Simulation summary

At the PBEsol level, Zn2Pt2IrNiTa2 [C222] ((001)-plane biaxial strain: +1.6%) (remark: without LO-TO splitting) shows a highest Γ-point phonon frequency of 226 1/cm.
At the EAM (force field) level, AlPd2Mg2 [Immm] (uniaxial strain ∥ [001]: +0.5%) (remark: doubtful: it relaxed to a cell whose proportions differ from the given one's by over 8%; without LO-TO splitting) shows a highest Γ-point phonon frequency of 308 1/cm.
At the vdW-DF-cx level, KNaCdSnS4 [I-4] (remark: doubtful: it relaxed to a cell whose proportions differ from the given one's by over 8%; without LO-TO splitting) shows a highest Γ-point phonon frequency of 344 1/cm.
According to HSE06, Cs2GeCl4Br2 [I4/mmm] (remark: without LO-TO splitting) has a highest Γ-point phonon frequency of 297 1/cm.
At the rev-vdW-DF2 level, A15 V3Si [Pm-3n] (+1.6% uniaxial strain along [111]) (remark: without LO-TO splitting) shows a highest Γ-point phonon frequency of 354 1/cm.
At the PBEsol level, Bi2GeO5 [Cmc21] (ε_biax = +1.5% in the (100) plane, all other strains zero) (remark: without LO-TO splitting) shows a highest Γ-point phonon frequency of 800 1/cm.
At the PBEsol level, CaCu2P2 [P-3m1] (remark: without LO-TO splitting) shows a highest Γ-point phonon frequency of 327 1/cm.
According to r2SCAN, ZnNbZr [I4mm] (remark: without LO-TO splitting) has a highest Γ-point phonon frequency of 202 1/cm.
At the r2SCAN level, CoGe2 [Cmce] (remark: without LO-TO splitting) shows a highest Γ-point phonon frequency of 294 1/cm.
At the PET-OMAD-S (machine-learned potential) level, InTl3P2Sb2 [C2] (remark: without LO-TO splitting) shows a highest Γ-point phonon frequency of 294 1/cm.
According to r2SCAN+rVV10, BiBaS2F [P4/nmm] (remark: has imaginary modes; without LO-TO splitting) has a highest Γ-point phonon frequency of 371 1/cm.
At the r2SCAN level, RhSbO4 [I41md] (remark: without LO-TO splitting) shows a highest Γ-point phonon frequency of 774 1/cm.
At the HSE06 level, ZnLi2Cl2Br2 [Cmmm] (remark: without LO-TO splitting) shows a highest Γ-point phonon frequency of 322 1/cm.
At the r2SCAN+U level, W3KCl9 [P-31m] (remark: without LO-TO splitting) shows a highest Γ-point phonon frequency of 336 1/cm.
According to PBEsol, Al3Co2Ag [P4/mmm] (remark: without LO-TO splitting) has a highest Γ-point phonon frequency of 374 1/cm.
According to r2SCAN, Ga2CuPt2 [P-3m1] (remark: without LO-TO splitting) has a highest Γ-point phonon frequency of 216 1/cm.
According to r2SCAN+D3(BJ), hexagonal Sb2Te [P-3m1] (+2% biaxial strain in the (0001) plane) (remark: without LO-TO splitting) has a highest Γ-point phonon frequency of 168 1/cm. Experiment gives Sb2Te (P-3m1) a highest zone-centre phonon of 162 cm⁻¹ (film, Raman at room temperature).
According to PET-OMAD-S (machine-learned potential), In2AsSb [P3m1] (remark: without LO-TO splitting) has a highest Γ-point phonon frequency of 198 1/cm.
At the PBEsol level, AgSeO3 [P21/m] ((001)-plane biaxial strain: +4.5%) (remark: without LO-TO splitting) shows a highest Γ-point phonon frequency of 804 1/cm.
At the PBEsol level, Hf2CAl [R3m] (remark: without LO-TO splitting) shows a highest Γ-point phonon frequency of 616 1/cm.
At the r2SCANh level, double perovskite CaBa2TeO6 (remark: without LO-TO splitting) shows a highest Γ-point phonon frequency of 763 1/cm. Measurements on it find a highest zone-centre phonon of 748 cm⁻¹ (powder, Raman).
According to r2SCAN, Zn4MgS5 [P3m1] (remark: without LO-TO splitting) has a highest Γ-point phonon frequency of 421 1/cm.
According to r2SCAN+rVV10, Ge5F12 [P21/c] (remark: without LO-TO splitting) has a highest Γ-point phonon frequency of 679 1/cm.
At the MACE-MPA-0 (machine-learned potential) level, Pd2Y2Ge [Immm] (remark: without LO-TO splitting) shows a highest Γ-point phonon frequency of 189 1/cm.